According to HSE06+D3, Si2H2S3 (Pnma) has a cell volume per atom of 17.9 A^3/atom.
At the r2SCAN level, RhIrGa2 (#123) shows a maximum ρλ over the transport axes of 16.2 ×10⁻¹⁶ Ω m².
According to SevenNet-0 (machine-learned potential), La4MnPdN4 (#65) has an enthalpy of formation of -1.04 eV/atom.
According to r2SCAN, NaPt(SO4)2 (#12) has an abs(m_spin) on Pt (SOC) of 0.53 μB.
At the r2SCAN+rVV10 level, an orthorhombic perovskite BaTiO3(100)/ZnCr2O4(100) junction shows a shortest nearest-neighbor distance across the interface of 1.84 Å and an interface dipole potential step ΔV of 0.101 eV.
According to r2SCAN, SrPd4Bi2(100) surface (#136) (12.3 Å slab) has a specific surface energy of 0.71 J m-2.
At the r2SCAN level, TiVWCo9 (#160) shows a saturation magnetisation μ_0M_s of 0.50 T and a spin polarization at the Fermi level of -87 %.
According to PBE, HfZr5Ti4Mn6 (#38) has a length of lattice vector a of 5.410 Å, a lattice parameter b of 13.08 Å and a length of lattice vector c of 7.582 Å.
At the r2SCAN level, Li2CuScO4 (I-4m2) shows a magnetic moment of 0.00 μ_B/atom.
According to PBEsol+DMFT, Fe3CoMn2 (#123) (pressurized to 2.5 GPa) has a largest paramagnetic-state d-shell local moment at long times of 0.791 μB, a maximum instantaneous local moment of a d shell of 2.143 μB and a quasiparticle mass enhancement 1/Z of 1.903.
At the r2SCAN level, Ba3Zn6Si4TeO20(010) surface (#12) (Zn-terminated, with 2 O beneath, from the bulk band edges) shows a valence band maximum below the vacuum level of 5.42 eV.
According to r2SCAN+rVV10, HfMo2O8 (#164) (ε_biax = -3.6% in the (0001) plane, all other strains zero) (remark: doubtful: it relaxed to a cell whose proportions differ from the given one's by over 8%) has a strain energy Es of 30.00 meV atom⁻¹ and a mean in-plane normal stress in the tension-positive convention of -9.100 GPa.
At the r2SCAN+rVV10 level, C11H7Cl3N2O (#2) shows a cell volume per atom of 11.8 A^3/atom. As measured, it has a volume of 12.67 Å³/atom (294 K, diffraction).
At the r2SCAN+rVV10 level, Mg3BiSb (#11) shows a Vzz at the Bi nucleus of 22.3 ×10²¹ V/m², an asymmetry parameter η of the Bi EFG tensor of 0.54, an absolute value of eQV_zz/h at the bismuth nucleus of 228 MHz, a highest pure quadrupole resonance frequency of bismuth of 37.0 MHz, a Vzz at the Sb nucleus of 4.06 ×10²¹ V/m² and an asymmetry parameter η of the Sb EFG tensor of 0.73.
According to r2SCAN, Tb2RuB6 (#55) has an electron occupation of the 5d subshell per terbium atom of 2.1, an EF-referenced center of mass of the occupied Tb 5d partial DOS of -4.03 eV, an electron occupation of the 4d subshell per ruthenium atom of 7.0, an EF-referenced center of mass of the occupied Ru 4d partial DOS of -3.31 eV, an electron occupation of the 2p subshell per boron atom of 2.4 and an EF-referenced center of mass of the occupied B 2p partial DOS of -4.29 eV.
According to PBEsol, CrS (#194) (remark: not the ground state; doubtful) has a density of states N(E) averaged over approximately EF ± 0.2 eV of 0.742 states/eV per atom.
At the HSE06 with spin–orbit coupling level, Li4Ba3Sn8 (C2/m) shows an undoped electrical conductivity over relaxation time at 300 K of 47 ×10¹⁸ per Ω m s, an undoped electrical conductivity over relaxation time at 600 K of 48 ×10¹⁸ per Ω m s and an undoped electrical conductivity over relaxation time at 900 K of 51 ×10¹⁸ per Ω m s.
At the r2SCAN with HSE06 band edges level, the point defect Ta_i in Ta9VO25 (#82) (in the growth regime where the defect forms most readily) (remark: further charges may be stable) shows a formation energy in the +5 charge state with the Fermi level at the valence band maximum of -11.29 eV.
According to r2SCAN, RbAuO2 (#63) has an enthalpy of formation of -0.88 eV/atom.
At the r2SCAN+rVV10 level, a TaP(103)/PrSF(001) junction (remark: this method failed a lab check: work of separation) shows an ideal work of separation of 0.59 J m-2.
At the r2SCAN level, La2SeS2(01-13) surface (#164) shows a specific surface energy of 0.61 J m-2.
At the r2SCAN level, Ga3AlN4 (#8) shows a band gap energy Eg at T = 300 K (r2SCAN) of 2.54 eV. Experimentally, Al0.25Ga0.75N (alloy) has an optical gap of 4.2 eV (film, nanostructure, 10 K, approximate absorption edge, waveguide layer in GaN quantum dot heterostructure, photoluminescence excitation).
At the PBEsol level, Nb2MoCo (#123) (+3.6% strain applied along the [001] axis) shows a magnetic moment of 0.25 μ_B/atom.
At the r2SCAN+rVV10 level, C7H6Cl2OS (P212121) shows an energy spacing of the two uppermost valence bands of 0.00 eV.